{"formula": "PbGe5", "sg": "P21/m", "xc": "PBEsol", "density of states within about 0.4 eV of the Fermi energy [states/eV per atom]": 0.110}
{"formula": "Bi4As2S3", "sg": "C2/m", "xc": "r²SCAN+rVV10", "V/N [Å^3/atom]": 27.1}
{"formula": "RuFeZn4", "sg": "Pmmm", "xc": "optB88-vdW", "density of states within about 0.2 eV of the Fermi energy [states/eV per atom]": 0.570, "electron spin polarization in an energy window around E_F [%]": -32.37, "maximum local spin moment [μB]": 2.101}
{"formula": "Sr2FeO3Cl", "sg": "P4/nmm", "xc": "r²SCAN+U", "1D u_rms(Sr) at 298 K [Å]": 0.082, "1D u_rms(Fe) at 298 K [Å]": 0.068, "1D u_rms(O) at 298 K [Å]": 0.092, "1D u_rms(Cl) at 298 K [Å]": 0.100}
{"formula": "double perovskite Ba2MgWO6", "sg": "Fm-3m", "xc": "r²SCANh", "V/N [Å^3/atom]": 13.3, "lab value": "volume = 13.35 Å³/atom (diffraction)"}
{"formula": "Rb6KO4", "sg": "P63mc", "xc": "r²SCAN+rVV10", "density of states at the Fermi level [per eV per atom]": 0.89}
{"formula": "ordered In0.25Ga0.75Te", "sg": "R3m", "xc": "rev-vdW-DF2", "enthalpy of formation [eV/atom]": -0.30}
{"formula": "Ni4GeAs(001)", "sg": "Pnma", "case": "nonmagnetic calculation", "xc": "r2SCAN", "surface energy γ [J/m^2]": 1.31}